Simulation summary

1. potassium lanthanum bismuth telluride K3LaBi2Te6 (C2/m): r2SCAN+rVV10 field gradient Vzz (La) 2.63 ×10²¹ V/m², field gradient's asymmetry (La) 0.02, quadrupole coupling size (La) 13.1 MHz, highest NQR line (La) 2.80 MHz, field gradient Vzz (Bi) -3.27 ×10²¹ V/m², field gradient's asymmetry (Bi) 0.06
2. Mn4Co4GeSi3 (Pm): r2SCAN field gradient Vzz (Ge) 6.71 ×10²¹ V/m², field gradient's asymmetry (Ge) 0.26, quadrupole coupling size (Ge) 31.8 MHz, highest NQR line (Ge) 5.28 MHz
3. SnGeSi2 (I-42d): r2SCAN field gradient Vzz (Sn) 1.01 ×10²¹ V/m², field gradient's asymmetry (Sn) 0.00, field gradient Vzz (Ge) -0.086 ×10²¹ V/m², field gradient's asymmetry (Ge) 0.00, quadrupole coupling size (Ge) 0.406 MHz, highest NQR line (Ge) 0.068 MHz
4. RbVO3 (Pbcm): r2SCAN field gradient Vzz (Rb) -3.38 ×10²¹ V/m², field gradient's asymmetry (Rb) 0.80, quadrupole coupling size (Rb) 10.9 MHz, highest NQR line (Rb) 6.02 MHz, field gradient Vzz (V) -3.99 ×10²¹ V/m², field gradient's asymmetry (V) 0.95; vs experiment: field gradient asymmetry = 0.748 (for Rb, by nuclear magnetic resonance, on a single crystal), quadrupole coupling = 9.69 MHz (for Rb, for ⁸⁷Rb, by nuclear magnetic resonance, on a single crystal)
5. Ba3Rh(BO3)3 (R-3): r2SCAN field gradient Vzz (Ba) -10.6 ×10²¹ V/m², field gradient's asymmetry (Ba) 0.28, quadrupole coupling size (Ba) 60.7 MHz, highest NQR line (Ba) 30.7 MHz, field gradient Vzz (B) 2.72 ×10²¹ V/m², field gradient's asymmetry (B) 0.16
6. Y8CN3S4 (R-3m): r2SCAN field gradient Vzz (C) 0.24 ×10²¹ V/m², field gradient's asymmetry (C) 0.00, field gradient Vzz (N) -0.34 ×10²¹ V/m², field gradient's asymmetry (N) 0.33, quadrupole coupling size (N) 0.166 MHz, highest NQR line (N) 0.139 MHz
7. Ta-Nb-W-Mo compound TaNbWMo3 (P21/m): r2SCAN field gradient Vzz (Ta) 5.14 ×10²¹ V/m², field gradient's asymmetry (Ta) 0.06, quadrupole coupling size (Ta) 394 MHz, highest NQR line (Ta) 84.4 MHz, field gradient Vzz (Nb) 1.27 ×10²¹ V/m², field gradient's asymmetry (Nb) 0.68
8. Co6ZnAs4 (P-6m2): r2SCAN field gradient Vzz (Zn) -0.18 ×10²¹ V/m², field gradient's asymmetry (Zn) 0.00, quadrupole coupling size (Zn) 0.544 MHz, highest NQR line (Zn) 0.163 MHz
9. Hf-Ga-Al compound HfGaAl (Cmmm): r2SCAN field gradient Vzz (Hf) 6.33 ×10²¹ V/m², field gradient's asymmetry (Hf) 0.67, quadrupole coupling size (Hf) 516 MHz, highest NQR line (Hf) 105 MHz, field gradient Vzz (Ga) 7.18 ×10²¹ V/m², field gradient's asymmetry (Ga) 0.79
10. Ca-Pt-Ag compound Ca5Pt2Ag2 (Cmce): r2SCAN field gradient Vzz (Ag) -1.03 ×10²¹ V/m²
11. lithium indium chloride Li5InCl8 (F-43m): r2SCAN field gradient Vzz (In) 0.00 ×10²¹ V/m²
12. zirconium nickel phosphide ZrNiP (P-6m2): r2SCAN field gradient Vzz (Zr) 1.41 ×10²¹ V/m², field gradient's asymmetry (Zr) 0.00, quadrupole coupling size (Zr) 6.00 MHz, highest NQR line (Zr) 1.80 MHz, field gradient Vzz (Ni) -0.62 ×10²¹ V/m², field gradient's asymmetry (Ni) 0.00
13. potassium calcium iridium oxide K3CaIr2O9 (P63/mmc): r2SCAN field gradient Vzz (Ca) 0.53 ×10²¹ V/m², field gradient's asymmetry (Ca) 0.00, quadrupole coupling size (Ca) 0.526 MHz, highest NQR line (Ca) 0.113 MHz
14. C15H15F3N2O2S (P-1): r2SCAN+rVV10 field gradient Vzz (S) 21.0 ×10²¹ V/m², field gradient's asymmetry (S) 0.57, quadrupole coupling size (S) 35.3 MHz, highest NQR line (S) 18.6 MHz
15. lanthanum cadmium neptunium oxide LaCdNpO6 (P-31c): r2SCAN field gradient Vzz (Np) -1.19 ×10²¹ V/m², field gradient's asymmetry (Np) 0.00, field gradient Vzz (O) -3.09 ×10²¹ V/m², field gradient's asymmetry (O) 0.66, quadrupole coupling size (O) 1.91 MHz, highest NQR line (O) 0.535 MHz
16. FrTlS4 (P1): r2SCAN+rVV10 field gradient Vzz (Fr) 9.02 ×10²¹ V/m², field gradient's asymmetry (Fr) 0.76, field gradient Vzz (Tl) -18.1 ×10²¹ V/m², field gradient's asymmetry (Tl) 0.28
17. SrGeRuO6 (P-31c): r2SCAN field gradient Vzz (Sr) -5.01 ×10²¹ V/m², field gradient's asymmetry (Sr) 0.99, quadrupole coupling size (Sr) 37.0 MHz, highest NQR line (Sr) 5.65 MHz, field gradient Vzz (Ge) 6.55 ×10²¹ V/m², field gradient's asymmetry (Ge) 0.88
18. Ca-Co-Sn compound Ca2CoSn8 (P4/mmm): r2SCAN field gradient Vzz (Ca) 0.61 ×10²¹ V/m², field gradient's asymmetry (Ca) 0.00, quadrupole coupling size (Ca) 0.604 MHz, highest NQR line (Ca) 0.129 MHz, field gradient Vzz (Co) 0.18 ×10²¹ V/m², field gradient's asymmetry (Co) 0.00
19. VNi5Pt6 (Cmmm): r2SCAN field gradient Vzz (V) 1.40 ×10²¹ V/m², field gradient's asymmetry (V) 0.52, quadrupole coupling size (V) 1.76 MHz, highest NQR line (V) 0.366 MHz
20. Rh2Pt6Zn (C2/m): r2SCAN field gradient Vzz (Zn) -1.00 ×10²¹ V/m², field gradient's asymmetry (Zn) 0.39, quadrupole coupling size (Zn) 2.96 MHz, highest NQR line (Zn) 0.864 MHz
21. rubidium barium tin antimonide Rb4Ba2SnSb4 (Cc): r2SCAN+rVV10 field gradient Vzz (Sn) -3.05 ×10²¹ V/m², field gradient's asymmetry (Sn) 0.87
22. Ca-Al-Sn compound Ca3AlSn2 (Pnma): r2SCAN field gradient Vzz (Al) 0.68 ×10²¹ V/m², field gradient's asymmetry (Al) 0.46, quadrupole coupling size (Al) 2.39 MHz, highest NQR line (Al) 0.692 MHz
23. uranium cobalt silicide UCo2Si2 (I4/mmm): r2SCAN field gradient Vzz (Co) -1.48 ×10²¹ V/m², field gradient's asymmetry (Co) 0.00, quadrupole coupling size (Co) 15.0 MHz, highest NQR line (Co) 3.22 MHz, field gradient Vzz (Si) 2.39 ×10²¹ V/m², field gradient's asymmetry (Si) 0.00
24. Tl2AgGeBr5 (Cmc21): r2SCAN+rVV10 field gradient Vzz (Ag) 6.20 ×10²¹ V/m², field gradient's asymmetry (Ag) 0.43, field gradient Vzz (Ge) -6.46 ×10²¹ V/m², field gradient's asymmetry (Ge) 0.17, quadrupole coupling size (Ge) 30.6 MHz, highest NQR line (Ge) 5.09 MHz
25. calcium zinc iridium oxide CaZnIrO5 (C2/c): r2SCAN field gradient Vzz (Ca) 5.53 ×10²¹ V/m², field gradient's asymmetry (Ca) 0.59, quadrupole coupling size (Ca) 5.45 MHz, highest NQR line (Ca) 1.13 MHz, field gradient Vzz (Zn) 4.75 ×10²¹ V/m², field gradient's asymmetry (Zn) 0.23
26. Mg-Pd-Pt compound Mg5PdPt4 (P4/mmm): r2SCAN field gradient Vzz (Pd) 6.54 ×10²¹ V/m², field gradient's asymmetry (Pd) 0.00, quadrupole coupling size (Pd) 104 MHz, highest NQR line (Pd) 31.3 MHz
27. scandium magnesium carbide Sc3MgC4 (Immm): r2SCAN field gradient Vzz (Mg) 0.46 ×10²¹ V/m², field gradient's asymmetry (Mg) 0.04, quadrupole coupling size (Mg) 2.19 MHz, highest NQR line (Mg) 0.657 MHz, field gradient Vzz (C) -1.67 ×10²¹ V/m², field gradient's asymmetry (C) 0.36
28. V-Pd-Au compound VPd4Au (Pmmm): r2SCAN field gradient Vzz (V) 3.39 ×10²¹ V/m², quadrupole coupling size (V) 4.26 MHz, highest NQR line (V) 0.914 MHz
29. RaSr4Se5 (C2/m): r2SCAN+rVV10 field gradient Vzz (Ra) 7.82 ×10²¹ V/m², field gradient's asymmetry (Ra) 0.44
30. strontium tin selenide SrSn2Se4 (Cmcm): r2SCAN+rVV10 field gradient Vzz (Sr) 4.71 ×10²¹ V/m², field gradient's asymmetry (Sr) 0.35, quadrupole coupling size (Sr) 34.8 MHz, highest NQR line (Sr) 5.74 MHz, field gradient Vzz (Sn) -7.77 ×10²¹ V/m², field gradient's asymmetry (Sn) 0.05
31. Y-Mg-Pt-In compound Y3Mg2Pt3In (Amm2): r2SCAN field gradient Vzz (Mg) 0.85 ×10²¹ V/m², field gradient's asymmetry (Mg) 0.40, quadrupole coupling size (Mg) 4.07 MHz, highest NQR line (Mg) 1.19 MHz, field gradient Vzz (In) 3.40 ×10²¹ V/m², field gradient's asymmetry (In) 0.35
32. yttrium iron oxide YFeO4 (I41/amd): r2SCAN+U field gradient Vzz (Y) -3.07 ×10²¹ V/m², field gradient's asymmetry (Y) 0.00, field gradient Vzz (Fe) -1.85 ×10²¹ V/m², field gradient's asymmetry (Fe) 0.00, field gradient Vzz (O) 9.12 ×10²¹ V/m², field gradient's asymmetry (O) 0.37